Sc₂O₂BrCl [Pmm2]; r2SCAN+rVV10; energy above hull: 11 meV/atom; cohesive energy: 6.02 eV/atom; density: 3.41 g/cm³
La₂TeF₄ [R3̄m]; r2SCAN; energy above hull: 0.0 meV/atom; cohesive energy: 5.85 eV/atom; density: 6.31 g/cm³; formation energy with spin-orbit coupling: -3.903 eV/atom
KHBr₃ [P2₁/c]; r2SCAN+rVV10; energy above hull: 64 meV/atom; cohesive energy: 2.40 eV/atom; density: 3.19 g/cm³
Cs₄AgBr₂Cl [P2/m]; r2SCAN+rVV10; energy above hull: 101 meV/atom; cohesive energy: 2.83 eV/atom; density: 3.72 g/cm³
RbAc(HF₂)₂F₂ [C2/c]; r2SCAN; energy above hull: 37 meV/atom; cohesive energy: 4.53 eV/atom; density: 5.16 g/cm³; formation energy with spin-orbit coupling: -3.110 eV/atom
GdPuCl6 [C2]; r2SCAN+rVV10; energy above hull: 84 meV/atom; cohesive energy: 4.50 eV/atom; density: 4.08 g/cm³; formation energy with spin-orbit coupling: -2.505 eV/atom
TlPuSe₂ [R3̄m]; r2SCAN+rVV10; energy above hull: 0.0 meV/atom; cohesive energy: 4.26 eV/atom; density: 8.42 g/cm³; formation energy with spin-orbit coupling: -1.340 eV/atom
(C6H6O2)(C10H2N4) [P-1]; r2SCAN+rVV10; energy above hull: 347 meV/atom; cohesive energy: 5.52 eV/atom; density: 1.50 g/cm³
SrGaBrCl₂ [P2₁/m]; r2SCAN+rVV10; energy above hull: 146 meV/atom; cohesive energy: 3.68 eV/atom; density: 3.15 g/cm³
C₄H₂KN₅O₆ [P2₁/c]; r2SCAN+rVV10; energy above hull: 688 meV/atom; cohesive energy: 4.57 eV/atom; density: 2.11 g/cm³
calcium arsenate [C2/m]; r2SCAN; energy above hull: 54 meV/atom; cohesive energy: 5.11 eV/atom; density: 3.75 g/cm³; vs experiment: Ca3(AsO4)2 (phase not stated): density = 3.62 g/cm³ (described as amorphous powder)
K₂PuO₂F₄ [C2/m]; r2SCAN; energy above hull: 17 meV/atom; cohesive energy: 4.65 eV/atom; density: 4.90 g/cm³; formation energy with spin-orbit coupling: -3.115 eV/atom
PtP2Br8 [C2/m]; r2SCAN+rVV10; energy above hull: 0.0 meV/atom; cohesive energy: 2.70 eV/atom; density: 4.17 g/cm³; formation energy with spin-orbit coupling: -0.408 eV/atom
AgNiCrF₆ [P3̄1c]; r2SCAN+U; energy above hull: 27 meV/atom; density: 4.52 g/cm³
RbKVSe₂S [C2/m]; r2SCAN+rVV10; energy above hull: 2 meV/atom; cohesive energy: 3.83 eV/atom; density: 3.34 g/cm³
NiTeO2 [P1]; r2SCAN+U (remark: One compound that might be among its lowest competing phases, Ni23Te42 (from the Materials Project, space group P-1, with 65 atoms in its primitive cell), went uncalculated, so the energy above the hull may be too low); energy above hull: 215 meV/atom
C₁₂H₁₀B₂N₂O₂ [P2₁/c]; r2SCAN+rVV10; energy above hull: 258 meV/atom; cohesive energy: 5.40 eV/atom; density: 1.47 g/cm³
Li₂TlNpO₆ [R3]; r2SCAN; energy above hull: 90 meV/atom; cohesive energy: 4.72 eV/atom; density: 7.57 g/cm³; formation energy with spin-orbit coupling: -2.083 eV/atom
C₁₄H₁₀O₂N₄ [P1̄]; r2SCAN+rVV10; energy above hull: 297 meV/atom; cohesive energy: 5.24 eV/atom; density: 1.57 g/cm³
Ba₇Ti₂Ta₄O₂₁ [R3̄m]; r2SCAN; energy above hull: 2 meV/atom; cohesive energy: 6.73 eV/atom; density: 7.37 g/cm³; formation energy with spin-orbit coupling: -3.339 eV/atom
CaAg₂SnBr₆ [R3̄]; r2SCAN+rVV10; energy above hull: 36 meV/atom; cohesive energy: 3.17 eV/atom; density: 4.75 g/cm³; formation energy with spin-orbit coupling: -1.070 eV/atom
C3H16As2N2O8 [C2/c]; r2SCAN+rVV10; energy above hull: 102 meV/atom; cohesive energy: 3.95 eV/atom; density: 2.32 g/cm³
Li₄Y₃PuTe₈ [R3̄m]; r2SCAN+rVV10; energy above hull: 2 meV/atom; cohesive energy: 4.18 eV/atom; density: 5.63 g/cm³; formation energy with spin-orbit coupling: -1.466 eV/atom
Ca3AlAs3 [Cmce]; r2SCAN+rVV10; energy above hull: 27 meV/atom; cohesive energy: 4.04 eV/atom; density: 3.53 g/cm³